Simulation summary

At the r2SCAN meta-GGA level, AuZr2S4 in Fd-3m shows a permittivity at 633 nm (ε1) of 13 and a permittivity at 633 nm (ε2) of 7.2.

According to MACE-MPA-0 (machine-learned potential), CsAuSeS in P2/m (4 + 4 superlattice) has a bulk modulus of 19 GPa.

At the r2SCAN meta-GGA level, the N–vacancy pair moving on the C sublattice in diamond-cubic carbon (singly negative, unpaired electrons: 2) (remark: If the spin changes on the way, to 0 unpaired electrons, the barrier in r2SCAN could be as low as 5.76 eV; If the spin changes on the way, to 0 unpaired electrons, the barrier in HSE06 could be as low as 6.05 eV, or lower if opposite spins part) shows a migration barrier (in all three dimensions) of 6.58 eV and a top of the highest hop in which the guest moves of 4.74 eV.

According to BLYP, Hg2MgS3 in Cmc21, orthorhombic has a volume of 27.1 Å³/atom.

According to r2SCAN meta-GGA, AsMg6 in P21/m, monoclinic has a density of 2.31 g/cm³, an energy above competing phases of 52 meV/atom, a cohesive energy of 2.11 eV/atom and a states at Fermi level of 0.28 per eV per atom.

At the r2SCAN+U level, CoF4Ni in Cmmm, orthorhombic shows a highest phonon frequency of 541 cm-1, a highest longitudinal phonon frequency at gamma of 540 cm-1, a mean phonon frequency of 281 cm-1, a Debye temperature of the mean phonon frequency of 538 K, a widest phonon gap of 0 cm-1 and a zero point energy of 52.2 meV/atom.

According to r2SCAN+U, CoMnO12V4(010) in P1, triclinic (terminated by O (out of VO), with V (out of VO) and 2 O beneath, from the bulk band edges) has a surface electron affinity of 5.80 eV.

At the DFT (PBEsol) level, Hf5In2Nb(100) in I4/mmm, tetragonal (thickness t = 10.8 Å) shows a density of states within about 0.2 eV of the Fermi level of 1.070 states/eV per atom.

At the r2SCAN meta-GGA level, AlNb5Sn2(100) in I4/mcm, tetragonal (Nb-terminated, with Sn beneath) shows a work function of 4.34 eV.

According to r2SCAN+rVV10, Rb2TaI2Br4 in Fmmm has an energy above hull of 3 meV/atom, a cohesive energy of 3.45 eV/atom, a density of 4.85 g/cm³ and a formation energy with spin-orbit coupling of -1.351 eV/atom.

According to r2SCAN meta-GGA, Ag2Y3Zn2 in C2/m, monoclinic has a plasma frequency of 3.00 eV, a rms Fermi velocity of 3.75 ×10⁵ m/s, a resistivity times mean free path of 21.7 ×10⁻¹⁶ Ω m², a lowest plasma frequency of 2.20 eV, a highest plasma frequency of 3.65 eV and a resistivity times mean free path along best axis of 15.3 ×10⁻¹⁶ Ω m².

According to r2SCAN with HSE06 band edges, Sr on the La site (SrLa) in La2O4Sr in Fd-3m, cubic (growth conditions most conducive to defect formation) (remark: further charges may be stable) has a formation energy with Fermi level at valence band top (charge +1) of 1.86 eV, a formation energy with Fermi level at valence band top (charge 0) of 1.32 eV and a formation energy with Fermi level at valence band top (charge -1) of 2.20 eV.

At the AM05 level, InMnRh2 in P4/mmm, tetragonal (120° spiral spin structure) shows a net magnetic moment of 0.00 μB/atom.

According to r2SCAN+rVV10, As8GeTi9 in P-6m2, hexagonal has a bulk modulus of 128 GPa.

At the r2SCAN meta-GGA level, Br2CaO in Cm, monoclinic shows a hole density of states mass of 2.2 m_e, an effective density of valence states at 300 K of 8.3e+19 per cm³ and a distance to the next valence band of 0.17 eV.

According to r2SCAN meta-GGA, Ca2IrNi3 in R-3m, rhombohedral has a bulk modulus of 122 GPa.

At the r2SCAN meta-GGA level, Ir2Sn3Zr3 in P-62m, hexagonal shows an interband ε2 (3 eV) of 18 and an interband ε2 (5 eV) of 11.

At the r2SCAN+rVV10 level, CdPuSb2 in P4/nmm, tetragonal shows a states at Fermi level with spin-orbit coupling of 1.00 per eV per atom.

According to r2SCAN+U, Rb2TlNpCl6 in P21/c has an energy above hull of 29 meV/atom and a density of 3.93 g/cm³.

At the r2SCAN+U level, MnAl2O4 spinel in Fd-3m shows a shear modulus of 84 GPa and a Young's modulus of 222 GPa. In the lab, it shows a shear modulus of 88.7 GPa (single crystal, Brillouin scattering).

According to r2SCAN meta-GGA, spinel cadmium aluminate has a formation energy of -2.71 eV/atom. In experiments on it, the formation enthalpy is -1917 kJ/mol (298 K, Kubaschewski's thermochemical tables).

According to r2SCAN with the coupling to phonons, InN2Y3 in P63/mmc, hexagonal (spin-orbit: if heavy) has a Sommerfeld coefficient γ in r2SCAN, with any correction for spin-orbit coupling of 7.36 mJ/(mol K²).

At the r2SCAN with HSE06 band edges level, Zr on K's site in K2ZrGe2O7 in C2/c (in the growth that favours it most) shows a formation energy with Fermi level at valence band top (charge -3) of 18.12 eV.

According to r2SCAN meta-GGA, Ag3Mg3Sn in P63/m, hexagonal has a field gradient Vzz (Mg) of -0.62 ×10²¹ V/m², a field gradient's asymmetry (Mg) of 0.85, a quadrupole coupling size (Mg) of 2.97 MHz, a highest NQR line (Mg) of 0.804 MHz, a field gradient Vzz (Ag) of -2.35 ×10²¹ V/m² and a field gradient's asymmetry (Ag) of 0.62.

At the r2SCAN meta-GGA level, Al3Au2Y2 in C2/m, monoclinic shows a shear modulus of 56.7 GPa, a Young's modulus of 143 GPa, a Poisson ratio of 0.27, a density of 7.71 g/cm³, a hydrostatic bulk modulus of 102 GPa and a universal anisotropy index of 0.21.

At the r2SCAN meta-GGA level, Ag2Al3Cu2 in P1, triclinic shows a mean distance from Cu to its 12 nearest neighbours of 2.741 Å.

At the HSE06 hybrid DFT level, HLa2LiO3(010) in Immm, orthorhombic (thickness t = 3.7 Å) shows a calculated band gap of 4.37 eV.

At the HSE06 hybrid DFT level, pyrite-type magnesium peroxide (biaxial ε∥ = -3%, (001) plane) shows a calculated band gap of 6.62 eV. In the lab, MgO2 (Pa-3) shows an optical gap of 4.41 eV (nanostructure, UV-Vis absorption).

According to r2SCANh, Mg3P2 (magnesium phosphide) in P-3m1, trigonal has an electronic permittivity of 7.51, a lowest optical vibration at Γ of 148 cm⁻¹ and a highest vibration at Γ, with the longitudinal shift of 426 cm⁻¹.

At the DFT (PBEsol) level, F6RaTi in F-43m, cubic shows a formation energy of -3.60 eV/atom.

According to r2SCAN+U, CoHfO8Sr4 in Cmmm, orthorhombic has a nearest neighbours (Co–O) of 1.86 Å, a nearest neighbours (Hf–O) of 2.03 Å and a nearest neighbours (Sr–O) of 2.42 Å.

According to r2SCAN meta-GGA, Sc4SiTeSe2 in P2/m has an elastic constant (C46) of 17.3 GPa.